Task: estimate the r2SCAN result for TiW2 [No. 139].
Answer: resistivity from phonons at 300 K (in the basal plane) 12.07 μΩ cm, resistivity from phonons at 300 K (along c) 27.78 μΩ cm, electron-phonon coupling constant λ 0.695 and electrons' mean free path at 300 K 5.914 nm

Q: What does r2SCAN give for iridium (+3% biaxial strain in the (001) plane, other dimensions held)?
A: The resistivity from phonons at 300 K (in the basal plane) is 6.834 μΩ cm, the resistivity from phonons at 300 K (along c) is 7.087 μΩ cm, the electron-phonon coupling constant λ is 0.551 and the electrons' mean free path at 300 K is 6.029 nm.
As measured, unstrained Ir (fcc, Fm-3m) has a resistivity of 5.3 μΩ cm (273 K), a resistivity of 5.1 μΩ cm (293 K) and an electron–phonon coupling constant of 0.35.

Q: What does PBEsol give for hcp yttrium (remark: doubtful)?
A: The resistivity from phonons at 300 K (in the basal plane) is 70.96 μΩ cm.
Experiment gives it a resistivity of 72.5 μΩ cm (single crystal, in the basal plane, 298 K).

Task: estimate the PBEsol result for CsCl-type YZn (+2% biaxial strain in the (001) plane).
Answer: resistivity from phonons at 300 K (in the basal plane) 59.04 μΩ cm, resistivity from phonons at 300 K (along c) 81.78 μΩ cm, electron-phonon coupling constant λ 0.836 and electrons' mean free path at 300 K 2.027 nm
Experimentally, unstrained YZn (β' (ordered beta-brass type), Pm-3m) has a resistivity of 30 μΩ cm (single crystal, 298 K, approximate value).

Q: What does PBEsol give for CGeMo2 [No. 194]?
A: The resistivity from phonons at 300 K (in the basal plane) is 28.73 μΩ cm, the resistivity from phonons at 300 K (along c) is 38.92 μΩ cm, the electron-phonon coupling constant λ is 0.793 and the electrons' mean free path at 300 K is 3.214 nm.

Task: estimate the r2SCAN result for rock-salt titanium monocarbide [No. 225] (+1.6% biaxial strain in the (001) plane, other dimensions held).
Answer: resistivity from phonons at 300 K (in the basal plane) 14.19 μΩ cm, resistivity from phonons at 300 K (along c) 13.08 μΩ cm, electron-phonon coupling constant λ 0.223 and electrons' mean free path at 300 K 19.72 nm
In experiments on unstrained TiC (Fm-3m), the resistivity is 61 μΩ cm. In experiments on unstrained TiC (NaCl type, Fm-3m), the resistivity is 60 μΩ cm.

Q: What does PBEsol give for TaGa3 [I4/mmm] (+2.4% biaxial strain in the (001) plane, other dimensions held)?
A: The resistivity from phonons at 300 K (in the basal plane) is 38.18 μΩ cm, the resistivity from phonons at 300 K (along c) is 44.00 μΩ cm, the electron-phonon coupling constant λ is 0.263 and the electrons' mean free path at 300 K is 10.52 nm.

Task: estimate the PBEsol result for Ta3W3Al2 [R32] (remark: doubtful).
Answer: resistivity from phonons at 300 K (in the basal plane) 133.9 μΩ cm, resistivity from phonons at 300 K (along c) 115.4 μΩ cm, electron-phonon coupling constant λ 1.243 and electrons' mean free path at 300 K 1.234 nm

Task: estimate the r2SCAN result for bcc vanadium (+1% biaxial strain in the (001) plane, other dimensions held) (remark: doubtful).
Answer: resistivity from phonons at 300 K (in the basal plane) 32.53 μΩ cm, resistivity from phonons at 300 K (along c) 32.18 μΩ cm, electron-phonon coupling constant λ 1.903 and electrons' mean free path at 300 K 1.278 nm
When unstrained V (Im-3m) is measured, the resistivity is 19.7 μΩ cm (polycrystal, 293 K, handbook value) and the electron–phonon coupling constant is 0.6 (empirical, from tunnelling, Tc and specific heat). When unstrained V (bcc, Im-3m) is measured, the resistivity is 19 μΩ cm.

Task: estimate the r2SCAN result for alpha-magnesium metal (at 2 GPa).
Answer: resistivity from phonons at 300 K (in the basal plane) 4.020 μΩ cm, resistivity from phonons at 300 K (along c) 3.569 μΩ cm, electron-phonon coupling constant λ 0.210 and electrons' mean free path at 300 K 29.22 nm
Experiment gives Mg (P63/mmc) at ambient pressure a resistivity of 3.94 μΩ cm (single crystal, along c, 300 K) and an electron–phonon coupling constant of 0.28 (point-contact (transport-like) lambda, free-electron model, point-contact spectroscopy). Experiment gives Mg (hcp, P63/mmc) at ambient pressure a resistivity of 4.48 μΩ cm (in the basal plane, 298 K).

Task: estimate the PBEsol result for ε-ZrH2 [I4/mmm].
Answer: resistivity from phonons at 300 K (in the basal plane) 12.88 μΩ cm, resistivity from phonons at 300 K (along c) 12.26 μΩ cm, electron-phonon coupling constant λ 0.185 and electrons' mean free path at 300 K 16.53 nm

Task: estimate the r2SCAN result for CNNbZr [No. 156].
Answer: resistivity from phonons at 300 K (in the basal plane) 32.06 μΩ cm, resistivity from phonons at 300 K (along c) 16.46 μΩ cm, electron-phonon coupling constant λ 0.286 and electrons' mean free path at 300 K 12.81 nm

Task: estimate the PBEsol result for aluminum (-1.5% biaxial strain in the (001) plane) (remark: doubtful: the k-mesh, or the interpolation on it, may be too coarse).
Answer: resistivity from phonons at 300 K (in the basal plane) 2.271 μΩ cm, resistivity from phonons at 300 K (along c) 2.206 μΩ cm, electron-phonon coupling constant λ 0.398 and electrons' mean free path at 300 K 24.14 nm
In the lab, unstrained Al (Fm-3m) shows a resistivity of 2.7 μΩ cm and an electron–phonon coupling constant of 0.38 (by McMillan's formula).

Task: estimate the PBEsol result for Ag2Na [No. 227] (+1% biaxial strain in the (001) plane).
Answer: resistivity from phonons at 300 K (in the basal plane) 5.385 μΩ cm, resistivity from phonons at 300 K (along c) 5.398 μΩ cm, electron-phonon coupling constant λ 0.186 and electrons' mean free path at 300 K 26.35 nm

Q: What does PBEsol give for Hf2N3Ti [No. 164]?
A: The resistivity from phonons at 300 K (in the basal plane) is 17.76 μΩ cm, the resistivity from phonons at 300 K (along c) is 17.07 μΩ cm, the electron-phonon coupling constant λ is 0.720 and the electrons' mean free path at 300 K is 4.716 nm.

Q: What does r2SCAN give for yttrium diboride [No. 191] (on the lattice of LuB2)?
A: The resistivity from phonons at 300 K (in the basal plane) is 11.47 μΩ cm, the resistivity from phonons at 300 K (along c) is 13.69 μΩ cm, the electron-phonon coupling constant λ is 0.387 and the electrons' mean free path at 300 K is 11.64 nm.
In the lab, unstrained YB2 (AlB2 type, P6/mmm) shows a resistivity of 39 μΩ cm (single crystal, in the basal plane). In the lab, unstrained YB2 (P6/mmm) shows a resistivity of 39 μΩ cm (298 K).

Q: What does PBEsol give for C2HfW [No. 164]?
A: The resistivity from phonons at 300 K (in the basal plane) is 66.61 μΩ cm, the resistivity from phonons at 300 K (along c) is 42.37 μΩ cm, the electron-phonon coupling constant λ is 0.829 and the electrons' mean free path at 300 K is 2.565 nm.

Q: What does r2SCAN give for RuAl2 [P4/mmm]?
A: The resistivity from phonons at 300 K (in the basal plane) is 6.658 μΩ cm, the resistivity from phonons at 300 K (along c) is 12.99 μΩ cm, the electron-phonon coupling constant λ is 0.313 and the electrons' mean free path at 300 K is 14.06 nm.

Task: estimate the r2SCAN result for L10 PtZn.
Answer: resistivity from phonons at 300 K (in the basal plane) 3.699 μΩ cm, resistivity from phonons at 300 K (along c) 2.493 μΩ cm, electron-phonon coupling constant λ 0.160 and electrons' mean free path at 300 K 36.39 nm

Q: What does PBEsol give for alpha-tantalum hemicarbide?
A: The resistivity from phonons at 300 K (in the basal plane) is 15.97 μΩ cm, the resistivity from phonons at 300 K (along c) is 12.96 μΩ cm, the electron-phonon coupling constant λ is 0.180 and the electrons' mean free path at 300 K is 17.77 nm.
Experimentally, Ta2C (P-3m1) has a resistivity of 49 μΩ cm (293 K).

Q: What does PBEsol give for SrAl2Ge2 [P-3m1] (remark: doubtful)?
A: The resistivity from phonons at 300 K (in the basal plane) is 53.84 μΩ cm, the resistivity from phonons at 300 K (along c) is 160.6 μΩ cm, the electron-phonon coupling constant λ is 0.194 and the electrons' mean free path at 300 K is 13.67 nm.

Task: estimate the PBEsol result for HfTiN2 [P4/nmm] (2 + 2 superlattice).
Answer: resistivity from phonons at 300 K (in the basal plane) 23.93 μΩ cm, resistivity from phonons at 300 K (along c) 29.09 μΩ cm, electron-phonon coupling constant λ 1.018 and electrons' mean free path at 300 K 3.393 nm

Task: estimate the r2SCAN result for kotulskite (PdTe) [P63/mmc].
Answer: resistivity from phonons at 300 K (in the basal plane) 32.36 μΩ cm, resistivity from phonons at 300 K (along c) 21.12 μΩ cm and electron-phonon coupling constant λ 0.745
In experiments on it, the resistivity is 61.7 μΩ cm (NiAs-type hexagonal, single crystal, 300 K, four-probe resistivity) and the electron–phonon coupling constant is 0.7 (polycrystal, by McMillan's formula, McMillan formula from Tc and a Debye temperature of 200 K).

Task: estimate the r2SCAN result for 3R-calcium disilicide [No. 166] (at 2 GPa) (remark: doubtful).
Answer: resistivity from phonons at 300 K (in the basal plane) 47.20 μΩ cm, resistivity from phonons at 300 K (along c) 31.72 μΩ cm, electron-phonon coupling constant λ 0.154 and electrons' mean free path at 300 K 15.40 nm
When CaSi2 (3-layer polytype, R-3m) at ambient pressure is measured, the resistivity is 33.2 μΩ cm (polycrystal, 273 K).